{"formula": "CdGaON", "sg": "#29", "case": "nitrogen-on-oxygen antisite defect", "xc": "r2SCAN with HSE06 band edges", "(0/-) acceptor level above the valence band [eV]": 0.99, "(0/-) acceptor level below the conduction band [eV]": 0.67}
{"formula": "HgSO4", "sg": "#31", "measured": "volume 12.65 Å³/atom (diffraction)", "xc": "revPBE+D3", "volume [Å3/atom]": 13}